Simulation summary

## orthorhombic Ba2MnNpS5 (space group Cmc21)
HSE06 hybrid DFT results
computed minimum direct band gap: 2.22 eV

## cubic Cs2CaPuO6 (space group Fm-3m)
HSE06 hybrid DFT results
computed minimum direct band gap: 2.37 eV
computed electronic band gap Eg with SOC included: 1.87 eV
computed min. direct gap (incl. SOC): 1.87 eV

## SrLaSe2F (space group P4/nmm)
HSE06 hybrid DFT results
computed minimum direct band gap: 0.75 eV
computed electronic band gap Eg with SOC included: 0.62 eV
computed min. direct gap (incl. SOC): 0.62 eV

## monoclinic PtTi2Se6 (space group C2/m)
HSE06 hybrid DFT results
computed minimum direct band gap: 0.26 eV
computed electronic band gap Eg with SOC included: 0.14 eV
computed min. direct gap (incl. SOC): 0.17 eV

## spinel CdSc2S4, at the r²SCAN equilibrium geometry
B3LYP results
computed minimum direct band gap: 2.32 eV
observed: optical gap 2.3 eV (spinel, optical absorption)

## triclinic C26H38N6S2 (space group P-1)
HSE06 hybrid DFT results
computed minimum direct band gap: 4.59 eV
computed electronic band gap Eg with SOC included: 4.55 eV

## monoclinic Na3BiSc2Se6 (space group C2/m)
HSE06 hybrid DFT results
computed minimum direct band gap: 3.15 eV
computed electronic band gap Eg with SOC included: 2.52 eV
computed min. direct gap (incl. SOC): 2.56 eV

## orthorhombic Dy(SeO3)Cl (space group Pnma)
HSE06 hybrid DFT results
remark: 4f levels left out
computed minimum direct band gap: 6.11 eV

## trigonal TlPbDyBr6 (space group P-31c)
HSE06 hybrid DFT results
remark: 4f levels left out
computed minimum direct band gap: 4.34 eV

## Ce4TiO4S4 (space group C2/m)
HSE06 hybrid DFT results
computed minimum direct band gap: 0.75 eV

## SrTeBr6 (space group C2/m)
r2SCAN+rVV10 results
computed minimum direct band gap: 2.61 eV
computed electronic band gap Eg with SOC included: 2.28 eV

## monoclinic InPaI6 (space group C2/m)
HSE06 hybrid DFT results
computed minimum direct band gap: 1.80 eV
computed electronic band gap Eg with SOC included: 1.53 eV
computed min. direct gap (incl. SOC): 1.63 eV

## orthorhombic C9H7NS (space group P212121)
HSE06 hybrid DFT results
computed minimum direct band gap: 3.73 eV
computed electronic band gap Eg with SOC included: 3.73 eV

## C2H11N2O4P (space group P21/c)
HSE06 hybrid DFT results
computed minimum direct band gap: 6.87 eV
computed electronic band gap Eg with SOC included: 6.84 eV

## orthorhombic Rb2Th2S5 (space group Cmce)
HSE06 hybrid DFT results
computed minimum direct band gap: 1.99 eV
computed electronic band gap Eg with SOC included: 1.85 eV
computed min. direct gap (incl. SOC): 1.86 eV

## monoclinic magnesium metaniobate (space group P21/c)
r2SCAN meta-GGA results
computed minimum direct band gap: 3.46 eV
observed: MgNb2O6 (Pbcn): optical gap 4.2 eV (single crystal, 15 K, optical absorption edge)

## triclinic BiPd2O4 (space group P-1)
HSE06 hybrid DFT results
computed minimum direct band gap: 0.53 eV
computed electronic band gap Eg with SOC included: 0.51 eV
computed min. direct gap (incl. SOC): 0.52 eV

## orthorhombic CaBe3O4 (space group Ama2)
HSE06 hybrid DFT results
computed minimum direct band gap: 5.91 eV

## half-Heusler lithium zinc nitride, at the r²SCAN equilibrium geometry
G0W0@r2SCAN, plus r2SCAN's shift by spin-orbit coupling results
computed minimum direct band gap: 1.99 eV
observed: band gap 1.91 eV (at an unstated temperature)

## Mn2TiF8 (space group C2/m)
HSE06 hybrid DFT results
computed minimum direct band gap: 3.72 eV

## orthorhombic strontium diazide (space group Fddd)
HSEsol results
computed minimum direct band gap: 4.98 eV

## monoclinic HgB12H12 (space group C2/c)
HSE06 hybrid DFT results
computed minimum direct band gap: 3.56 eV
computed electronic band gap Eg with SOC included: 3.56 eV
computed min. direct gap (incl. SOC): 3.56 eV

## orthorhombic ordered Mg0.75Cd0.25O (space group Pmmm)
HSE06 hybrid DFT results
computed minimum direct band gap: 4.39 eV
computed electronic band gap Eg with SOC included: 3.43 eV

## orthorhombic Ca2MnO3 (space group Immm)
HSE06 hybrid DFT results
computed minimum direct band gap: 4.31 eV